{"compound": "L12 AuAg3", "space_group": "Pm-3m", "method": "PBEsol", "lowest q = 0 optical phonon frequency ν_opt (minus sign if imaginary) [1/cm]": 104.0, "isotropically averaged linear thermal expansion coefficient (TEC) at 300 K [ppm/K]": 15.79, "average Grüneisen parameter at 300 K": 2.567, "constant-pressure heat capacity at 300 K [J/(mol K)]": 101.48, "S_298.15 [J/(mol K)]": 169.92}
{"compound": "TaNbC2", "space_group": "P-3m1", "method": "PET-OMAD-S (machine-learned potential)", "lowest q = 0 optical phonon frequency ν_opt (minus sign if imaginary) [1/cm]": 130.1, "isotropically averaged linear thermal expansion coefficient (TEC) at 300 K [ppm/K]": 6.102, "linear thermal expansion coefficient perpendicular to the c axis at 300 K [ppm/K]": 8.759, "αc at 300 K [ppm/K]": 0.789, "average Grüneisen parameter at 300 K": 1.846, "constant-pressure heat capacity at 300 K [J/(mol K)]": 76.92}
{"compound": "TaW2", "space_group": "I4/mmm", "method": "PET-OMAD-S (machine-learned potential)", "lowest q = 0 optical phonon frequency ν_opt (minus sign if imaginary) [1/cm]": 153.8, "isotropically averaged linear thermal expansion coefficient (TEC) at 300 K [ppm/K]": 5.293, "average Grüneisen parameter at 300 K": 1.636, "constant-pressure heat capacity at 300 K [J/(mol K)]": 72.12, "S_298.15 [J/(mol K)]": 103.77}
{"compound": "CaBe2As2", "space_group": "P-3m1", "method": "PET-OMAD-S (machine-learned potential)", "lowest q = 0 optical phonon frequency ν_opt (minus sign if imaginary) [1/cm]": 92.83, "isotropically averaged linear thermal expansion coefficient (TEC) at 300 K [ppm/K]": 11.72, "linear thermal expansion coefficient perpendicular to the c axis at 300 K [ppm/K]": 11.91, "αc at 300 K [ppm/K]": 11.35, "average Grüneisen parameter at 300 K": 1.232, "constant-pressure heat capacity at 300 K [J/(mol K)]": 108.40}
{"compound": "antiperovskite Ca₃NSb", "method": "PET-OMAD-S (machine-learned potential)", "lowest q = 0 optical phonon frequency ν_opt (minus sign if imaginary) [1/cm]": 116.1, "isotropically averaged linear thermal expansion coefficient (TEC) at 300 K [ppm/K]": 12.71, "average Grüneisen parameter at 300 K": 1.346, "constant-pressure heat capacity at 300 K [J/(mol K)]": 114.90, "S_298.15 [J/(mol K)]": 151.60}
{"compound": "Ca₂Bi", "space_group": "No. 139", "method": "PET-OMAD-S (machine-learned potential)", "lowest q = 0 optical phonon frequency ν_opt (minus sign if imaginary) [1/cm]": 52.46, "isotropically averaged linear thermal expansion coefficient (TEC) at 300 K [ppm/K]": 18.64, "linear thermal expansion coefficient perpendicular to the c axis at 300 K [ppm/K]": 22.44, "αc at 300 K [ppm/K]": 11.05, "average Grüneisen parameter at 300 K": 1.416, "constant-pressure heat capacity at 300 K [J/(mol K)]": 74.28}
{"compound": "defect chalcopyrite zinc gallium telluride (ZnGa2Te4)", "method": "PBEsol", "lowest q = 0 optical phonon frequency ν_opt (minus sign if imaginary) [1/cm]": 57.51, "isotropically averaged linear thermal expansion coefficient (TEC) at 300 K [ppm/K]": 8.772, "average Grüneisen parameter at 300 K": 0.677, "constant-pressure heat capacity at 300 K [J/(mol K)]": 169.19, "S_298.15 [J/(mol K)]": 295.05, "experiment": "ZnGa2Te4 (phase not stated): heat capacity = 174.8 J/(mol K) (300 K, smoothed values)"}
{"compound": "AlB2-type hafnium diboride (HfB2)", "space_group": "No. 191", "system": "under 5 GPa", "method": "PBEsol", "lowest q = 0 optical phonon frequency ν_opt (minus sign if imaginary) [1/cm]": 461.9, "isotropically averaged linear thermal expansion coefficient (TEC) at 300 K [ppm/K]": 4.326, "linear thermal expansion coefficient perpendicular to the c axis at 300 K [ppm/K]": 3.590, "αc at 300 K [ppm/K]": 5.797, "average Grüneisen parameter at 300 K": 1.344, "constant-pressure heat capacity at 300 K [J/(mol K)]": 47.55, "experiment": "HfB2 (C32, P6/mmm) at ambient pressure: linear thermal expansion coefficient = 5.3 10⁻⁶/K; HfB2 (P6/mmm) at ambient pressure: linear thermal expansion coefficient = 6.39 10⁻⁶/K (polycrystal, in the basal plane, 298 to 1023 K, high-temperature X-ray diffraction), linear thermal expansion coefficient = 6.81 10⁻⁶/K (polycrystal, along c, 298 to 1023 K, high-temperature X-ray diffraction), heat capacity = 11.89 cal/(mol K) (293 K)"}